Computed values

Crystal & Space group & Case & experiment & Theory & Remark & Volume [A^3/atom] \\
\hline
dhcp Pd & P63/mmc & - & Pd (Fm-3m): volume 14.75 Å³/atom (diffraction) & BEEF-vdW & - & 15.8 \\
Hf5ZrFe6 & Cmmm & - & - & r2SCAN meta-GGA & - & 15.5 \\
Hf$_{6}$NbAl$_{5}$ & Cmmm & - & - & r2SCAN meta-GGA & - & 18.9 \\
CaRh$_{4}$P$_{3}$ & P4/mmm & - & - & PET-MAD-S 1.6 (machine-learned potential) & - & 15.0 \\
LiO & P$\bar{6}$2m & - & LiO (P63/mmc): volume 8.37 Å³/atom (diffraction) & GGA-PBEsol & - & 8.1 \\
HfZrNb$_{2}$V$_{4}$Ge$_{4}$ & I4mm & - & - & GGA-PBEsol & - & 15.6 \\
Al$_{6}$O & R$\bar{3}$m & - & - & DFT-LDA & - & 20.7 \\
ScPt$_{2}$Al & P6$_{3}$/mmc & - & - & TM & - & 16.8 \\
Rb₂PdI₂Br₄ & No. 139 & - & volume 35.45 Å³/atom (diffraction) & r²SCAN+rVV10 & - & 33.4 \\
L12 Pt$_{3}$Sn & - & ε$_{biax}$ = -0.5% in the (111) plane & unstrained Pt3Sn (Pm-3m): volume 16.00 Å³/atom (diffraction) & r2SCAN meta-GGA & - & 16.2 \\
CsAgSe & Cmcm & - & - & r²SCAN+rVV10 & - & 34.9 \\
Cd3Mg2Se5 & Imm2 & - & - & GGA-PBEsol & - & 27.4 \\
Y$_{6}$ZnSe$_{3}$S$_{2}$ & C2/m & - & - & r2SCAN meta-GGA & - & 23.3 \\
Ce$_{2}$CuMnS$_{5}$ & Cmc2$_{1}$ & - & - & r2SCAN meta-GGA & - & 20.0 \\
tetragonal U$_{3}$Si & - & - & volume 19.77 Å³/atom (diffraction) & r²SCAN+SOC & - & 19.1 \\
Ga3AlPAs3 & Pmm2 & - & - & HSE06 hybrid DFT & - & 22.3 \\
Fe$_{2}$Pt & Fd$\bar{3}$m & - & - & r2SCAN meta-GGA & - & 13.0 \\
Hf$_{4}$SnS$_{3}$Se$_{7}$ & P3m1 & uniaxial strain ε = -0.8% along [1$\bar{1}$00] & - & rev-vdW-DF2 & - & 24.1 \\
wurtzite ZnTe & P63mc & - & volume 27.59 Å³/atom (diffraction) & r²SCAN+rVV10 & - & 28.1 \\
Cl & Cmce & - & volume 27.53 Å³/atom (22 K, diffraction) & BLYP+D3 & - & 27.7 \\
MnNi$_{5}$Al & P4/mmm & - & - & GGA-PBEsol & not the ground state & 11.8 \\
As$_{2}$O$_{2}$Se & I4/mmm & - & - & r2SCAN meta-GGA & - & 14.2 \\
Hf4Zr3GeO16 & I-4m2 & - & - & HSE06 hybrid DFT & - & 10.9 \\
La$_{2}$Y$_{2}$O$_{4}$TeF$_{2}$ & I4/mmm & - & - & r2SCAN meta-GGA & - & 17.3 \\